Measured properties

composition	unit cell volume (lab-measured) [Å³]
KInTe2 (I4/mcm, Z = 4)	536.4
C5H5O4NS (P212121, 64 atoms per cell, 293 K, diffraction)	636.1
Fe3Sb2Br4O4 (Cmce, Z = 4, 293 K, diffraction)	1136
HfB2 (C32, P6/mmm, 3 atoms per cell)	29.63
NiS (NiAs type, P63/mmc, Z = 2, form stable above 485 C)	54.79
C2H3ON (R3c, hexagonal axes, Z = 18, 293 K, diffraction)	1208
Ce10Ga5Br4 (I4/mcm, 76 atoms per cell, 293 K, diffraction)	2105
MgMn6Sn6 (P6/mmm, Z = 1, powder XRD)	238.6
Mg4Ta2O9 (P-3c1, 30 atoms per cell, diffraction)	324.6
TbTiGe (P4/nmm, Z = 2, diffraction)	126.4
Y3Al5O12 (cubic, Ia-3d, Z = 8, 300 K)	1732
Ta2Se8I (I422, 44 atoms per cell, 295 K)	1165